Calculations on CaCoZn in Cm with r2SCAN yield a normalized volume derivative of the magnetic moment, (V/M)(dM/dV) of 0.59 and a bulk modulus of 59.1 GPa.
Calculations on Hf2Rh5GaB2 in P4/mbm with r2SCAN yield a L* (CIELAB colour) of 75, a CIELAB a* of 0.00, a CIELAB b* of 4 and a C* (CIELAB color) of 4.
Calculations on Na3Tl3PuBr8 in R-3m with HSE06 yield a calculated band gap of 0.5 eV.
Calculations on AlInSi2O7 in C2 with HSE06 yield an average distance between In and its 6 nearest neighbours of 2.209 Å and an average distance between Al and its 6 nearest neighbours of 1.932 Å.
Calculations on SrCa3S4 in P4/mmm with r2SCAN+D3(BJ) yield an ε(0) of 11.
With r2SCAN with HSE06 band edges, we obtain for dimolybdenum nitride on indium phosphide (110) (remark: this method failed its lab check) an n-type SBH of 0.28 eV and a p-type SBH of 1.06 eV.
With r2SCAN+rVV10, we obtain for a-As35Se34Sb31 (remark: a learned potential made the glass; this method failed its lab check; its conductivities tend to be low) a 600 K thermal conductivity by the Allen-Feldman (AF) method of 0.158 W/m-K.
Calculations on Hf2Ru in P4/mmm with optB86b-vdW yield a formation energy per atom of -0.5 eV atom⁻¹.
Calculations on amorphous Al0.5Sc0.5O1.29N0.14 on GaN with r2SCAN with hybrid band edges (remark: a learned potential made the glass; this method failed a lab check: barrier for electrons) yield a CBO (barrier for electrons) of 1.951 eV.
Calculations on GdY2Cu3In3 in Amm2 with r2SCAN yield a main component Vzz of the EFG tensor at Gd of -4.74 ×10²¹ V/m², a gadolinium electric field gradient (EFG) asymmetry parameter of 0.82, an unsigned quadrupole coupling constant (QCC) of Gd of 146 MHz, a position of the highest-frequency peak in the gadolinium NQR spectrum of 80.5 MHz, a main component Vzz of the EFG tensor at Y of -2.64 ×10²¹ V/m² and an yttrium electric field gradient (EFG) asymmetry parameter of 0.53.
Calculations on La3Ga2Al in P4/mmm with r2SCAN yield a 11 component of the elastic stiffness tensor in Voigt notation of 77.3 GPa, a 12 component of the elastic stiffness tensor in Voigt notation of 43.6 GPa, a 13 component of the elastic stiffness tensor in Voigt notation of 43.5 GPa, a 33 component of the elastic stiffness tensor in Voigt notation of 77.1 GPa, a 44 component of the elastic stiffness tensor in Voigt notation of 46.6 GPa and a 66 component of the elastic stiffness tensor in Voigt notation of 47.0 GPa.
Calculations on C26H30N4S4 in P-1 with r2SCAN+rVV10 yield a VB1–VB2 splitting of 0.64 eV.
Calculations on CaLa2Ni in Cmcm with r2SCAN yield a formation energy per atom of -0.1 eV atom⁻¹.
Calculations on the V_{Si} defect in LiSi2N3 in Cmc21 with r2SCAN with HSE06 band edges yield a zero-phonon line for electron capture in charge state -3 of 2.43 eV, a reorganisation energy λ for electron capture by a centre of charge -3 of 0.81 eV, a mean phonon energy Eph for capture of an electron by the -3 charge state of 92 meV, a lower-bound estimate of the Huang–Rhys parameter S for electron trapping in charge state -3 of 8.8, a classical barrier height Eb for radiationless electron capture at defect charge -3 of 0.81 eV and an emission maximum assuming radiative electron capture by a center of charge -3 of 1.62 eV.
With r2SCAN, we obtain for Hf3Co2IrGa3 in P-62m a ρ × λ (worst axis) of 24.1 ×10⁻¹⁶ Ω m² and a charge-current spin polarization Pj of 12 %.
Calculations on RuIn3 (111) in P42/mnm (terminated by 2 In, with Ru beneath, from the bulk band edges) with HSE06 yield a surface ionisation energy of 4.3 eV.
Calculations on chromium tribromide in R-3 with optB86b-vdW yield a net spin moment of 0.8 μB/atom. Experiment gives it a saturation moment per atom of 0.7125 μB (single crystal, 2 K, magnetometry).
Calculations on RhPd3Ge4 in Pm with r2SCAN yield a mean Bader charge on rhodium atoms of -0.44 e, a mean Bader charge on palladium atoms of -0.36 e and a mean Bader charge on germanium atoms of 0.38 e.
Calculations on the K_{Ba} defect in Ba2GaNbO6 in Fm-3m with r2SCAN with HSE06 band edges yield a zero-phonon line for electron capture in charge state 0 of 4.30 eV, a reorganisation energy λ for electron capture by a centre of charge 0 of 0.95 eV, a mean phonon energy Eph for capture of an electron by the 0 charge state of 53 meV, a lower-bound estimate of the Huang–Rhys parameter S for electron trapping in charge state 0 of 18.0, a classical barrier height Eb for radiationless electron capture at defect charge 0 of 2.95 eV and an emission maximum assuming radiative electron capture by a center of charge 0 of 3.35 eV.
Calculations on CuAu(101)/lanthanum scandate (100) with r2SCAN+rVV10 (remark: this method failed a lab check: a work of adhesion's change between two substrates) yield an interface separation energy of 1.06 J m⁻², a W_adh (upper limit 2 × metal surface energy) of 1.06 J m⁻² and a wetting angle θ of 104 deg.
With r2SCAN, we obtain for Na3P3O6N3H3·H2O in C2 a K/μ of 1.88, a longitudinal elastic wave velocity (vl) of 5.36 km s⁻¹, a transverse wave speed cT of 2.99 km s⁻¹, an average acoustic velocity of 3.33 km s⁻¹, a Debye temp. of 452 K and an amorphous limit of the lattice thermal conductivity of 1.3 W/m-K.
With r2SCAN+SOC, we obtain for a neutral W vacancy (site 1 of 2) in TiNbW2N4 in Amm2 (24-atom cell, from the pure elements) (remark: doubtful: it includes the strain energy of another functional's geometry) a ΔEf of 1.3 eV.
With r2SCAN+U+rVV10 shifted to the HSE06 gap, we obtain for Ni(NO3)2·2H2O in P21/c an absorption threshold for vertical transitions at α = 1 μm⁻¹ of 5.44 eV, a calculated E_onset − Eg of 0.46 eV, an absorption threshold for vertical transitions at α = 10 μm⁻¹ of 5.95 eV, a direct contribution to the absorption coefficient at 589 nm of 0.00 per μm and a limiting efficiency of a 0.5-micrometre-thick solar cell based on the direct absorption spectrum of 0.0 %.
Calculations on magnesium iodate in P21 with r2SCAN (remark: signs depend on the cell's orientation) yield an electronic contribution to the Pockels coefficient r22 of 2.80 pm/V, an electronic contribution to the Pockels coefficient r43 of 2.49 pm/V, an electronic contribution to the Pockels coefficient r32 of 2.22 pm/V, an electronic contribution to the Pockels coefficient r61 of 2.33 pm/V, an electronic contribution to the Pockels coefficient r12 of 2.10 pm/V and an electronic contribution to the Pockels coefficient r63 of -0.01 pm/V.
With r2SCAN+rVV10, we obtain for La4Sb2N2Se in C2/m a La 5d partial density of states at the Fermi level per eV per La atom of 0.14, a La 4f partial density of states at the Fermi level per eV per La atom of 0.024, a Sb 5s partial density of states at the Fermi level per eV per Sb atom of 0.006, a Sb 5p partial density of states at the Fermi level per eV per Sb atom of 0.27, a N 2p partial density of states at the Fermi level per eV per N atom of 0.037 and a Se 4p partial density of states at the Fermi level per eV per Se atom of 0.007.
Calculations on Cs2KSb in P63/mmc with r2SCAN+rVV10 yield a K–Sb nearest-neighbor distance of 3.57 Å and a shortest Cs–Cs distance of 3.93 Å.
Calculations on NbNi4Zn3 in R-3m with r2SCAN yield a bare conduction-electron plasma energy Ep of 3.72 eV, an energy of the lowest plasmon mode of 15.19 eV, an αs (opaque sample) of 41 %, a daylight transmittance of a 10 nm film of 15 %, a width of the hyperbolic frequency range of 0.00 eV and a mean imaginary dielectric constant ε₂ due to interband transitions at wavelengths of 800 to 2500 nm of 34.
Calculations on Hg5S2SeTe2 in I-4m2 with PET-OMat-S+D3(BJ) (machine-learned potential) yield a V/N of 30 Å³/atom.
Calculations on NiAs-type IrSn in P63/mmc (at 3 GPa) with r2SCAN yield a V/N of 19 Å³/atom. Experiment gives IrSn (P63/mmc) at ambient pressure a volume of 19.05 Å³/atom (diffraction).
Calculations on BaCa2Mg in P4mm with r2SCAN yield an unscreened plasma frequency of 2.62 eV, a square root of the mean-square Fermi velocity of 3.47 ×10⁵ m/s, a λ × ρ0 of 27.3 ×10⁻¹⁶ Ω m², a smallest principal plasma frequency of 2.09 eV, a largest intraband plasma frequency of 2.85 eV and a best-axis ρλ of 24.7 ×10⁻¹⁶ Ω m².
Calculations on an orthorhombic lead(II) oxide (100)/tetragonal Na2HgO2(001) junction with r2SCAN+rVV10 yield a work of separation per unit area of 0.26 J m⁻², a shortest distance across the interface of 3.12 Å and an interfacial dipole shift of 0.42 eV.
Calculations on holes in RbY2CuS4 in Cmcm with r2SCAN + SOC (remark: The undoped crystal's own electrons and holes change the coefficient by 10 μV/K or more up to 10¹⁸ per cm³ at 900 K, and the second set's often at heavier doping and lower temperature too. Those values hang on the gap, and on giving electrons and holes the same relaxation time. r2SCAN usually makes a gap too narrow) yield a largest ratio of power factor to scattering time at room temperature of 7.2 ×10¹⁰ W/(m K² s), a largest ratio of power factor to scattering time at 600 K of 23 ×10¹⁰ W/(m K² s) and a largest ratio of power factor to scattering time at 900 K of 35 ×10¹⁰ W/(m K² s).